With r2SCAN, we obtain for CoRhIr (Imm2) a plasma frequency ωp of 5.65 eV, a Fermi velocity vF (rms) of 3.58 ×10⁵ m/s, a λ × ρ0 of 6.20 ×10⁻¹⁶ Ω m², a lowest Drude plasma frequency of 4.94 eV, a maximum plasma energy ħω_p of 6.58 eV and a ρλ along the most favorable axis of 4.93 ×10⁻¹⁶ Ω m².
Calculations on the Mg-Co-Sn compound MgCoSn2 (Cmcm, no. 63) with r2SCAN yield a total DOS at the Fermi energy calculated with SOC of 0.38 per eV per atom.
Calculations on Rh5Zn2SiB2 (P4/mbm, no. 127) with r2SCAN yield a shear modulus of 91.4 GPa, a modulus of elasticity in tension of 243 GPa, a lateral contraction ratio ν of 0.33, a mass density of 9.57 g/cm³, a modulus of hydrostatic compression of 238 GPa and an A^U of 0.25.
Calculations on cadmium zinc telluride (Cd3ZnTe4) (I-42m, no. 121) with HSE06+SOC yield an undoped electrical conductivity over relaxation time at 900 K of 0.00057 ×10¹⁸ per Ω m s.
Calculations on CsK2OI (P4/mmm, no. 123) with HSE06 yield a theoretical band gap of 1.67 eV.
Calculations on Zr5SiSb2 (I4/mcm) with r2SCAN yield a formation energy per atom of -0.86 eV/atom.
Calculations on the Mn-Ni-Ir compound Mn3NiIr4 (Pmmm, no. 47) with r2SCAN+SOC yield a MCA constant of 5.29 MJ/m³, a MAE of 0.88 meV per magnetic atom, an anisotropy field of 33 T, a magnetic hardness parameter √(K/(μ₀M_s²)) of 6.34, an upper limit of the energy product of 33 kJ/m³ and a magnetic polarization J (spin only) of 0.41 T.
With r2SCAN+rVV10, we obtain for barium palladium selenide (BaPd2Se4) (P2_1/m, no. 11) a formation energy per atom of -0.93 eV/atom.
Calculations on Ba2MgIn2P4 (C2/m) with r2SCAN+rVV10 shifted to the HSE06 gap yield a static index of refraction (electronic only) of 3.08, a clamped-ion dielectric permittivity ε(∞) of 9.50, an index of refraction at 589 nm of 3.60, a long-wavelength birefringence of 0.155, a Δn at 589 nm of 0.254 and a threshold energy for direct absorption of 1 per micrometer of 1.80 eV.
With r2SCAN, we obtain for In5NP4 (I-4) a theoretical Eg^dir of 0.556 eV.
With r2SCAN+rVV10, we obtain for barium magnesium tin arsenide (BaMgSnAs2) (Cmc2_1, no. 36) a me* of 0.40 m0.
Calculations on strontium tungsten oxide (SrWO4) (P2_1/c, no. 14) with r2SCAN yield a formation energy per atom of -2.83 eV/atom. In experiments on SrWO4 (I41/a), the formation enthalpy is -1639 kJ/mol (298 K, Barin's thermochemical tables).
With r2SCAN+U, we obtain for CoMn5(PO4)6 (P1, no. 1) an energy above hull (E_hull) of 58 meV per atom and a mass density of 3.50 g/cm³.
Calculations on potassium copper gold sulfide (KCuAu2S2) (C2/m, no. 12) with r2SCAN+rVV10 shifted to the HSE06 gap yield a n (λ = 589 nm, E at 11° to c) of 2.44, a principal refractive index at 589 nm (10° from a) of 2.90 and a RI at 589 nm (along b) of 2.99.
Calculations on a film of cubic Co2MnSn(100) on orthorhombic Ba2In2O5(100) with r2SCAN+rVV10 yield a minimum interfacial distance of 1.80 Å.
With r2SCAN shifted to the HSE06 gap, we obtain for tantalum niobium oxide (TaNbO5) (Pnma, no. 62) a na(589 nm) of 1.99, a RI at 589 nm (along b) of 2.03 and a refractive index for 589 nm light polarised parallel to the c-axis of 1.99.
Calculations on HfMnP (Pnma) with PBEsol+DMFT at 600 K with a fixed double counting yield a proportion of states on the magnetic ions at the poorer edge of the DMFT band gap, defined as 0 if the gap is absent or set by a broad band of 0.00 % and a mean persistent Mn moment (DMFT) of 1.76 μ_B.
With r2SCAN+rVV10, we obtain for cesium gold vanadium sulfide (Cs2AuVS4) (Fddd, no. 70) an average QTAIM atomic volume of Cs of 37.7 Å³, an average QTAIM atomic volume of Au of 24.2 Å³, an average QTAIM atomic volume of V of 9.5 Å³ and an average QTAIM atomic volume of S of 31.3 Å³.
Calculations on SrMgV(PO4)2 (P-1) (at 300 K) with r2SCAN+U yield a frequency below which phonons contribute 50% of κL in 100 nm grains of 66 cm⁻¹ and a frequency below which phonons contribute 90% of κL in 100 nm grains of 216 cm⁻¹.
Calculations on the Nb-Rh-Al compound NbRh4Al5 (P4/mmm, no. 123) with r2SCAN yield a L* of 76, a color coordinate a* of 2, a CIELAB b* of 5 and a C*ab of 6.
Calculations on Ba3InSb2O9 (P-3m1) with r2SCAN yield a V/N of 14.6 Å³ per atom.
With HSE06, we obtain for a neutral S interstitial in Zr4AsN2S (P-6m2, no. 187) (calculated in a cell of 32 atoms) an average DOS within approximately ±0.4 eV of the Fermi level of 0.330 states/eV per atom.
Calculations on Ba2LuPO6 (Fm-3m, no. 225) (+0.8% (001) biaxial strain) with optPBE-vdW yield a V/N of 13.1 Å³ per atom.
Calculations on barium rhodium oxide (Ba3RhO5) (P4/mbm, no. 127) with r2SCAN yield a number of electrons in occupied 5p states per Ba atom of 5.9, a mean energy of the filled barium 5p states measured from the valence band edge of -11.64 eV, a number of electrons in occupied 4d states per Rh atom of 7.0, a mean energy of the filled rhodium 4d states measured from the valence band edge of -4.07 eV, a number of electrons in occupied 2p states per O atom of 5.1 and a mean energy of the filled oxygen 2p states measured from the valence band edge of -2.52 eV.